{"compound": "monoclinic CuFeV4O12", "space_group": "C2, No. 5", "method": "r²SCAN+U and HSE06", "remark": "signs depend on the cell's orientation", "piezoelectric strain coefficient d34 [pC/N]": -4.0, "piezoelectric strain coefficient d36 [pC/N]": -0.8}
{"compound": "rhombohedral CaLa2TiO6", "space_group": "R-3, No. 148", "method": "r2SCAN meta-GGA", "electron effective mass for density of states calculations [m₀]": 6.2, "effective density of states for electrons at T = 300 K [cm⁻³]": 3.9e+20, "gap to the next-higher conduction band [eV]": 0.18, "mh [m₀]": 2.0, "hole density-of-states effective mass [m₀]": 4.9, "effective density of states in the valence band at 300 K [cm⁻³]": 2.7e+20}
{"compound": "orthorhombic KEuPSe4", "space_group": "Pnma, No. 62", "method": "r²SCAN+rVV10", "valence-band separation Ev1 − Ev2 within the VBM spin channel [eV]": 0.00, "energy separation between the spin-up and spin-down valence-band maxima [eV]": 1.77}
{"compound": "monoclinic Gd2Ta2O7Cl2", "space_group": "C2/m, No. 12", "method": "r2SCAN meta-GGA", "valence-band separation Ev1 − Ev2 within the VBM spin channel [eV]": 0.00}
{"compound": "alpha-AuSe", "system": "p-type carriers", "method": "r²SCAN+SOC", "remark": "The undoped crystal's own electrons and holes change the coefficient by 10 μV/K or more up to 10²¹ per cm³ at 300 K, up to 10²¹ at 600 K and up to 10²¹ at 900 K, and the second set's often at heavier doping and lower temperature too. Those values, of which some even have their sign reversed, hang on the overlap, and on giving electrons and holes the same relaxation time. r2SCAN can close a real gap. HSE06 gives these bands no gap", "(PF/τ)_max (900 K) [×10¹⁰ W/(m K² s)]": 0.61}
{"compound": "strontium hexaferrite (SrFe12O19)", "system": "neutral oxygen vacancy (V_O) (site 5 of 5), 64 atoms per supercell", "method": "DFT (PBEsol)", "density of states N(E) averaged over approximately EF ± 0.4 eV [states/eV per atom]": 0.755, "electron spin polarization in an energy window around EF [%]": -72.41, "cell spin magnetic moment [μB]": 49.95, "largest atomic spin magnetic moment [μB]": 3.227}
{"compound": "monoclinic Rb2UBr2Cl4", "space_group": "C2/m, No. 12", "method": "r²SCAN+U", "magnetic moment per atom [Bohr magnetons per atom]": 0.22}
{"compound": "scheelite-type LuVO4", "method": "r2SCAN meta-GGA", "shear modulus [GPa]": 66.9, "elastic modulus [GPa]": 177, "Poisson's coefficient ν": 0.32, "density ρ [g/cc]": 7.09, "bulk modulus B [GPa]": 164, "A^U": 0.44, "observed": "LuVO4 (I41/amd): bulk modulus 147 GPa (powder, high-pressure X-ray diffraction in methanol-ethanol); LuVO4 (zircon-type, I41/amd): density 6.266 g/cm³ (single crystal, 296 K, X-ray density, single-crystal X-ray diffraction)"}
{"compound": "tetragonal V6PdPt", "space_group": "P-4m2, No. 115", "system": "2/2 SL", "method": "r2SCAN meta-GGA", "density ρ [g/cc]": 9.218, "average nearest-neighbor distance [angstrom]": 2.458, "a [angstrom]": 4.783, "cell length c [angstrom]": 9.564, "mean Pt–neighbor distance (12 nearest neighbors) [angstrom]": 2.670, "mean Pd–neighbor distance (12 nearest neighbors) [angstrom]": 2.677}
{"compound": "Pt2SiS6", "space_group": "P-31m", "method": "r²SCAN+rVV10", "magnetic moment per atom [Bohr magnetons per atom]": 0.00}
{"compound": "MnSiN2", "space_group": "Pna21", "method": "r2SCAN meta-GGA", "elastic stiffness constant C44 [GPa]": 97.0, "elastic stiffness constant C55 [GPa]": 79.1, "elastic stiffness constant C66 [GPa]": 104}
{"compound": "Sr3P6O6N8", "space_group": "P-3", "system": "Sr vacancy, site 2d at 1/3 2/3 0.12", "method": "r²SCAN with HSE06 band edges", "(−/2−) double acceptor level above the valence band [eV]": 1.01, "(−/2−) double acceptor level below the conduction band [eV]": 5.00}
{"compound": "monoclinic CsSrVSe4", "space_group": "P2_1/m, No. 11", "method": "r²SCAN+rVV10", "number of electrons in occupied 5p states per Cs atom": 6.0, "centre of gravity of the occupied Cs 5p states with respect to the top of the valence band [eV]": -7.84, "number of electrons in occupied 3d states per V atom": 3.8, "centre of gravity of the occupied V 3d states with respect to the top of the valence band [eV]": -2.26, "number of electrons in occupied 4p states per Se atom": 4.8, "centre of gravity of the occupied Se 4p states with respect to the top of the valence band [eV]": -1.90}
{"compound": "ZB GaAs", "system": "gallium-nitrogen pair (Ga_As–N_As)", "method": "HSE06 hybrid DFT", "total magnetization for charge state q = +1 [μB]": 1, "total magnetization for charge state q = -1 [μB]": 1, "total magnetization for charge state q = -2 [μB]": 0}
{"compound": "Sc2O3", "space_group": "Ia-3", "system": "N migration by the interstitial mechanism, bixbyite, charge -3", "method": "HSE06 hybrid DFT", "remark": "In r2SCAN a form with the displaced host atom further from the guest, or the host further rearranged, lies up to 0.3 eV below the lowest compact form", "Em (3D) [eV]": 2.27}
{"compound": "monoclinic Gd8Sn3O8", "space_group": "C2/m, No. 12", "method": "r2SCAN meta-GGA", "5d-projected local density of states at the Fermi level per eV per gadolinium atom": 0.044, "4f-projected local density of states at the Fermi level per eV per gadolinium atom": 0.007, "5s-projected local density of states at the Fermi level per eV per tin atom": 0.014, "5p-projected local density of states at the Fermi level per eV per tin atom": 0.17, "2p-projected local density of states at the Fermi level per eV per oxygen atom": 0.006}
{"compound": "HgCdTe2 (001) [zincblende (100)]/AgInTe2 (001) stack", "method": "HSE06 hybrid DFT", "remark": "not checked against measurements", "Ev(HgCdTe2) - Ev(AgInTe2) [eV]": -0.19, "Ec(HgCdTe2) - Ec(AgInTe2) [eV]": -0.53}
{"compound": "TiP-type MoC", "method": "rev-vdW-DF2", "rigidity modulus μ of the isotropic aggregate [GPa]": 141, "isotropic modulus of elasticity E [GPa]": 371, "effective isotropic Poisson ratio": 0.319, "second-order elastic constant C11 [GPa]": 520, "second-order elastic constant C12 [GPa]": 164, "second-order elastic constant C13 [GPa]": 316, "observed": "MoC (hexagonal): Poisson's ratio 0.204"}
{"compound": "Rb2TeSe2", "space_group": "Cmc21", "system": "at 300 K", "method": "r²SCAN+rVV10", "phonon frequency at 50% of cumulative κ_lat (grain size 100 nm) [cm^-1]": 33, "phonon frequency at 90% of cumulative κ_lat (grain size 100 nm) [cm^-1]": 86}
{"compound": "rhombohedral ordered ScSb0.5As0.5", "space_group": "R-3m, No. 166", "method": "DFT-LDA", "frequency of the lowest Γ-point optical mode (negative values denote imaginary frequencies) [cm^-1]": 146.1}
{"compound": "hexagonal Hf3Ti2Ge3", "space_group": "P6_3/mcm, No. 193", "method": "HSEsol", "density of states N(E) averaged over approximately EF ± 0.4 eV [states/eV per atom]": 0.383}
{"compound": "orthorhombic Sr3WN4", "space_group": "Pmn2_1, No. 31", "system": "carbon dopant on a nitrogen site (C_N), site multiplicity 4, Wyckoff letter b, coordinates 0.2, 0.69, 0.55", "method": "r²SCAN with HSE06 band edges", "remark": "further charges may be stable", "E_ZPL (hole capture, initial charge -1) [eV]": 1.58, "Franck–Condon relaxation energy on hole trapping by the -1 charge state [eV]": 0.44, "mean phonon energy Eph for capture of a hole by the -1 charge state [meV]": 61, "S (Huang–Rhys, lower bound) for h⁺ capture at q = -1": 7.2, "ΔEb (classical, nonradiative hole capture, q = -1) [eV]": 0.76, "peak emission energy Eem for hole capture at charge -1 (if radiative) [eV]": 1.15}
{"compound": "orthorhombic Ba2SbSe3", "space_group": "Immm, No. 71", "method": "r²SCAN+rVV10", "reflectance at a wavelength of 450 nm [%]": 26, "reflectance at a wavelength of 550 nm [%]": 19, "reflectance at a wavelength of 633 nm [%]": 30, "reflectance at a wavelength of 650 nm [%]": 31}
{"compound": "NiZn0.762Sc0.238Sb", "space_group": "F-43m, No. 216", "system": "random-alloy phase", "method": "r2SCAN meta-GGA", "volume [Å³ per atom]": 17.5}